DFT results

Bi2MnScO6 [C2/c] | HSE06 | size of the largest magnetic moment inside any manganese atomic sphere 3.33 Bohr magnetons
Cs2RbRuF6 [Fm-3m] | HSE06 | size of the largest magnetic moment inside any ruthenium atomic sphere 0.66 Bohr magnetons
Ba2NdCu3O6 [P4/mmm] | HSE06 (remark: 4f moments left out) | size of the largest magnetic moment inside any copper atomic sphere 0.68 Bohr magnetons
Ca2FeVO6 [P21/c] | HSE06 | size of the largest magnetic moment inside any iron atomic sphere 4.00 Bohr magnetons
KVF4 [Pna21] | HSE06 | size of the largest magnetic moment inside any vanadium atomic sphere 1.51 Bohr magnetons
CoTiWO6 [P-31c] | HSE06 | size of the largest magnetic moment inside any cobalt atomic sphere 2.67 Bohr magnetons
Sr4CuMn2O9 [P1] | HSE06 | size of the largest magnetic moment inside any manganese atomic sphere 2.57 Bohr magnetons | size of the largest magnetic moment inside any copper atomic sphere 0.69 Bohr magnetons
CoRhF6 [C2] | HSE06 | size of the largest magnetic moment inside any cobalt atomic sphere 2.68 Bohr magnetons | size of the largest magnetic moment inside any rhodium atomic sphere 0.62 Bohr magnetons
KTlRhF6 [P312] | HSE06 | size of the largest magnetic moment inside any rhodium atomic sphere 0.20 Bohr magnetons | size of the largest magnetic moment inside any thallium atomic sphere 0.18 Bohr magnetons
Rb2UBr5F [Cm] | HSE06 | size of the largest magnetic moment inside any uranium atomic sphere 1.60 Bohr magnetons
Li3Ca2PtO6 [C2/m] | HSE06 | size of the largest magnetic moment inside any platinum atomic sphere 0.41 Bohr magnetons | size of the largest magnetic moment inside any oxygen atomic sphere 0.10 Bohr magnetons
CeO [Fm-3m] | HSE06 | size of the largest magnetic moment inside any cerium atomic sphere 0.95 Bohr magnetons
KCo(HCO2)3 [P6322] | HSE06 | size of the largest magnetic moment inside any cobalt atomic sphere 2.66 Bohr magnetons
Bi2NiTiO6 [P21/c] | HSE06 | size of the largest magnetic moment inside any nickel atomic sphere 1.72 Bohr magnetons
Ba2Pr2Co4O11 [P2/m] | HSE06 (remark: 4f moments left out) | size of the largest magnetic moment inside any cobalt atomic sphere 3.01 Bohr magnetons | size of the largest magnetic moment inside any oxygen atomic sphere 0.24 Bohr magnetons
LiMn(AsO4)(CO3) [P21] | HSE06 | size of the largest magnetic moment inside any manganese atomic sphere 2.67 Bohr magnetons
Sr3LaCu4O8 [Pmc21] | HSE06 | size of the largest magnetic moment inside any copper atomic sphere 0.67 Bohr magnetons
Ac2ZnCoO6 [R-3] | HSE06 | size of the largest magnetic moment inside any cobalt atomic sphere 1.06 Bohr magnetons
perovskite TbMnO3 | HSE06 (remark: 4f moments left out) | size of the largest magnetic moment inside any manganese atomic sphere 3.33 Bohr magnetons; vs experiment: ordered moment 3.95 μB (for Mn, the largest moment in an elliptical cycloid, at 12 K, by neutron diffraction, on a powder)
CoFe2Br8 [C2/m] | HSE06 | size of the largest magnetic moment inside any iron atomic sphere 3.89 Bohr magnetons | size of the largest magnetic moment inside any cobalt atomic sphere 2.68 Bohr magnetons | size of the largest magnetic moment inside any bromine atomic sphere 0.18 Bohr magnetons
TlTiVCl6 [C2/c] | HSE06 | size of the largest magnetic moment inside any vanadium atomic sphere 2.49 Bohr magnetons | size of the largest magnetic moment inside any titanium atomic sphere 0.84 Bohr magnetons
SbP2O6F2 [P-3] | HSE06 | size of the largest magnetic moment inside any antimony atomic sphere 0.20 Bohr magnetons
TaNi3Se4 [P-43m] | HSE06 | size of the largest magnetic moment inside any nickel atomic sphere 0.94 Bohr magnetons
NaVSi2O6 [C2/c] | HSE06 | size of the largest magnetic moment inside any vanadium atomic sphere 1.52 Bohr magnetons